Computed values

With r²SCAN+U ΔSCF, scaled to measurement, we obtain for Mg3Gd4CaLi3NaSi4O16F8 [C2] an estimated energy of Ce³⁺'s lowest 4f-5d absorption of 2.70 eV.
With HSE06, we obtain for LiBO2 [R-3c] a theoretical least direct gap of 6.35 eV. Measurements on LiBO2 (P21/c) find an optical gap of 7.56 eV (vacuum-UV transmission cutoff).